Calculated properties

FeB-type hafnium monosilicide, (100) surface, 6.8-Å-thick slab
functional: rVV10
density of electronic states g(E) within roughly 0.2 eV on either side of the Fermi level: 0.564 states/eV per atom

HgPSe3 in P-31m
functional: r²SCAN+rVV10
cell volume per atom: 25.5 Å³/atom
lab value: HgPSe3 (C2/c): volume 25.06 Å³/atom (diffraction)

PbBr2 (lead(II) bromide) in P3m1, 2D sheet, layer number N = 1
functional: rVV10
cleaving energy: 0.23 J m⁻²

CaGa2C2 in P2/m, (110) surface, 7.7-Å-thick slab
functional: PBE
remark: doubtful
density of electronic states g(E) within roughly 0.2 eV on either side of the Fermi level: 0.268 states/eV per atom

YHTe in P-6m2, temperature: 300, carriers: holes, doping: 19
functional: AMSET in r²SCAN with spin-orbit coupling
p-type carrier mobility at 300 K computed with AMSET: 350 cm²/Vs
S (AMSET, p = 10¹⁹ cm⁻³, T = 300 K): 150 μV K⁻¹
AMSET-calculated p-type power factor maximized over carrier concentration at 300 K: 9.4 μW/(cm K²)

Zr2GeSb3 in P-4m2
functional: r2SCAN
calculated density: 7.56 g cm⁻³
E_hull (compound itself excluded from the hull): -2 meV/atom
E_coh: 4.46 eV per atom
DOS at the Fermi level: 0.31 per eV per atom

HfZrTiN3 in I4mm
functional: vdW-DF-cx
density of electronic states g(E) within roughly 0.2 eV on either side of the Fermi level: 0.339 states/eV per atom

MnFeIr4 in P4/mmm
functional: r2SCAN
site magnetic moment (max.): 3.36 μ_B
saturation magnetization: 0.00 T
magnitude of the spin polarization at the Fermi level: 0.0 %
ferromagnetic stabilization energy relative to the lowest competing magnetic order: -167 meV per magnetic atom

Si with 10% Ge, doped with 10^20.22 cm⁻³ Ga, grown at 600 °C
functional: VASP (PBEsol with hybrid band edges)
remark: in holes, at the solubility limit
log₁₀(doping limit/cm⁻³): 18.68

ScTiMo2C4 in P-3m1
functional: isotropic Eliashberg theory in PBEsol
T_c (isotropic Migdal–Eliashberg): 21.2 K

Nb2O5 (niobium(V) oxide) in C2
functional: HSE06
calculated lowest direct bandgap: 3.85 eV
lab value: Nb2O5 (orthorhombic, Pbam): band gap 3.5 eV

CrB2 (chromium diboride) in P63/mmc
functional: PBE
calculated density: 5.01 g cm⁻³
E_coh: 5.82 eV per atom
DOS at the Fermi level: 0.17 per eV per atom
lab value: CrB2 (P6/mmm): density 5.2 g/cm³ (theoretical density)